[LAK] CaLu2Ru (P4/mmm), on the lattice of CaY2Ru (remark: doubtful): mean Fermi velocity = 3.616 10⁵ m/s
[DFT-r2SCAN] Ti2VPd12 (I4/m): density of states within about 0.4 eV of the Fermi level = 0.811 states/eV per atom, spin polarisation near the Fermi level = 10.90 %, largest spin moment on one atom = 1.910 μB
[r2SCAN+rVV10] C22H24N4NiO8 (P-1): elastic constant (C11) = 27.1 GPa, elastic constant (C12) = 16.7 GPa, elastic constant (C13) = 12.4 GPa, elastic constant (C22) = 69.3 GPa, elastic constant (C23) = 19.4 GPa, elastic constant (C33) = 44.3 GPa
[DFT-r2SCAN] CaNbGe (P4/nmm): quadrupole coupling size (Nb) = 8.28 MHz, highest NQR line (Nb) = 1.38 MHz, field gradient Vzz (Ge) = -0.77 ×10²¹ V/m², field gradient's asymmetry (Ge) = 0.00, quadrupole coupling size (Ge) = 3.66 MHz, highest NQR line (Ge) = 0.609 MHz
[DFT-r2SCAN] Zn3BeSe4 (P-43m) (remark: signs depend on the cell's orientation): piezoelectric strain coefficient (d14) = -0.9 pC/N
[DFT-r2SCAN] Fe3Rh3Pt2 (P4/mmm): density = 13.15 g/cm³, cohesive energy = 5.40 eV/atom, states at Fermi level = 0.723 per eV per atom
[r2SCAN+D3(BJ)] 1T-tantalum disulfide (P-3m1), +1% uniaxial strain along [11-20]: volume = 19 Å³/atom; vs measured: unstrained TaS2 (Fmm2): volume 35.06 Å³/atom (diffraction)
[DFT-r2SCAN] TiFe6Sn6 (P6/mmm): states at the Fermi level per eV per atom of its element (Ti 3d) = 0.87, states at the Fermi level per eV per atom of its element (Fe 3d) = 0.18, states at the Fermi level per eV per atom of its element (Sn 5s) = 0.017, states at the Fermi level per eV per atom of its element (Sn 5p) = 0.061
[DFT-r2SCAN] W2FeB2 (P4/mbm), neutral B vacancy defect, B-rich: unrelaxed formation energy = 1.45 eV, change of net moment = 0.2 μB
[DFT-r2SCAN] CaBiIrO6 (P-31c): mean Bader charge (Ca) = 1.60 e, mean Bader charge (Bi) = 2.17 e, mean Bader charge (Ir) = 2.31 e, mean Bader charge (O) = -1.01 e
[DFT-r2SCAN] MnIr3 (P63/mmc): quadrupole coupling size (Mn) = 3.79 MHz, highest NQR line (Mn) = 1.01 MHz
[r2SCAN+rVV10] La5Y3P8 (R-3m): colour CIELAB (L*) = 64, colour CIELAB (a*) = 3, colour CIELAB (b*) = 0.00, colour CIELAB (C*) = 3
[DFT-HSE06] ZrRuFePb (F-43m): lowest optical phonon at the zone centre (negative if imaginary) = 166.0 cm⁻¹
[DFT-r2SCAN] La2Mg7 (R-3m): plasma frequency = 2.77 eV, rms Fermi velocity = 3.26 ×10⁵ m/s, resistivity times mean free path = 22.3 ×10⁻¹⁶ Ω m², lowest plasma frequency = 2.66 eV, highest plasma frequency = 2.96 eV, resistivity times mean free path along best axis = 19.5 ×10⁻¹⁶ Ω m²
[PET-OMat-S (machine-learned potential)] PtRuAl2 (Fm-3m): formation energy = -0.9 eV/atom
[r2SCAN with HSE06 band edges] SrB2S4 (P21/c), S antisite on the B site, site 4e at 0.27 0.73 0.82 (remark: further charges may be stable): zero phonon line (hole capture at charge -3) = 2.14 eV, relaxation energy (hole capture at charge -3) = 0.52 eV, mean phonon energy (hole capture at charge -3) = 33 meV, lower bound on the Huang Rhys factor (hole capture at charge -3) = 15.8, classical barrier to nonradiative capture (hole capture at charge -3) = 1.27 eV, emission peak if radiative (hole capture at charge -3) = 1.62 eV
[DFT-r2SCAN] Ba4InSbO8 (Cmmm): rms displacement at 298 K (Ba, a) = 0.088 Å, rms displacement at 298 K (Ba, b) = 0.073 Å, rms displacement at 298 K (Ba, c) = 0.089 Å, rms displacement at 298 K (In, a) = 0.062 Å, rms displacement at 298 K (In, b) = 0.065 Å, rms displacement at 298 K (In, c) = 0.062 Å
[r2SCAN+rVV10] C18H17N3O (P21): volume = 9 Å³/atom
[DFT-r2SCAN] WFe2B (Cmcm): field gradient Vzz (W) = 14.6 ×10²¹ V/m², field gradient's asymmetry (W) = 0.85, field gradient Vzz (Fe) = 1.16 ×10²¹ V/m², field gradient's asymmetry (Fe) = 0.47, field gradient Vzz (B) = 0.04 ×10²¹ V/m²
[DFT-PBEsol] AgZnGaSe3 (Cm) (remark: without LO-TO splitting): highest zone-center phonon frequency = 262 cm-1
[DFT-r2SCAN] Ca3In2Ge4 (C2/m): mean interband ε2 from 800 to 2500 nm = 15
[DFT-r2SCAN] Tl3Pb4 (I4/mmm): states at the Fermi level = 0.44 per eV per atom
[DFT-r2SCAN] Mg2HfZrN4 (P2/m): formation energy = -1.6 eV/atom
[DFT-r2SCAN] La2ScPd4Si3 (P-4m2) (remark: metallic, and in good metals electrons carry most of the heat): bulk over shear modulus = 3.47, longitudinal sound speed = 4.71 km/s, transverse sound speed = 2.15 km/s, mean sound speed = 2.42 km/s, Debye temperature = 269 K, minimum lattice thermal conductivity = 0.70 W/(m K)